Computed values

formula  symmetry  system  theory  result  expt.
Mg2SnSiP4  I-4  at 600 K  DFT-r2SCAN  lattice thermal conductivity (a) 7.7 W/(m K); lattice thermal conductivity (b) 7.7 W/(m K); lattice thermal conductivity (c) 7.5 W/(m K)  -
BiInS₃  P2₁/m, No. 11  Co dopant on an In site (Co_In), defect formation energy minimized over growth conditions  r²SCAN+rVV10 with HSE06 band edges  formation energy with Fermi level in mid gap 1.00 eV  -
LuTiGe  P4/nmm, No. 129  -  DFT-r2SCAN  colour CIELAB (L*) 75; colour CIELAB (a*) 0.00; colour CIELAB (b*) -4; colour CIELAB (C*) 4  -
YAuSe2  Ama2  -  DFT-r2SCAN  energy above hull 88 meV/atom; cohesive energy 4.47 eV/atom; density 7.71 g/cm³; formation energy with spin-orbit coupling -1.312 eV/atom  -
ZnS₁₋ₓTeₓ (x = 0.875)/Zn₀.₆₂₅Cd₀.₁₂₅Mg₀.₂₅Se interface, (001) orientation, at the in-plane lattice constant of InP  -  -  HSE06 + SOC  electron barrier from the first layer into the second -0.712 eV; hole barrier from the first layer into the second 1.034 eV; computed first layer's gap 1.949 eV; computed second layer's gap 2.271 eV  -
B2 YIr  -  -  DFT-r2SCAN  zero point swelling 0.23 % of volume; volume at 300 K 20.10 Å³/atom; density at 300 K 11.61 g/cm³; static bulk modulus 138 GPa; bulk modulus at 0 K 137 GPa; bulk modulus at 300 K 134 GPa  volume = 19.65 Å³/atom (diffraction)
LaInS2  R-3m  on the lattice of LaAuS2  DFT-r2SCAN  mean distance to the nearest neighbour 2.584 Å; mean distance from the In site to its 2 nearest neighbours 2.511 Å  -
LaYNb₂O₈  I4̄, No. 82  -  DFT-HSE06  formation energy -3.27 eV per atom  -
LaNi₂B  P6₂22, No. 180  -  DFT-r2SCAN  volume 14.4 Å³ per atom  -
In3Ge  I4/mmm  -  DFT-r2SCAN  density 7.145 g/cm³; mean distance to the nearest neighbour 3.243 Å; lattice constant a 4.586 Å; lattice constant c 9.219 Å; mean distance from the Ge site to its 12 nearest neighbours 3.248 Å  -
boron carbide (B₁₃C₂)  -  -  DFT-r2SCAN  mean linear thermal expansion (1000 K) 6.0 ppm/K; mean linear thermal expansion (1300 K) 6.2 ppm/K  -
Ba₃Fe₂Ga₂Al₂O₁₂  P2₁, No. 4  -  r²SCAN+U shifted to the HSE06 gap  onset of direct absorption at 1 per μm 4.76 eV; computed onset above band gap 0.02 eV; onset of direct absorption at 10 per μm 5.28 eV; direct absorption at 589 nm 0.00 per μm; efficiency of an ideal solar cell 0.5 μm thick by direct absorption 0.0 %  -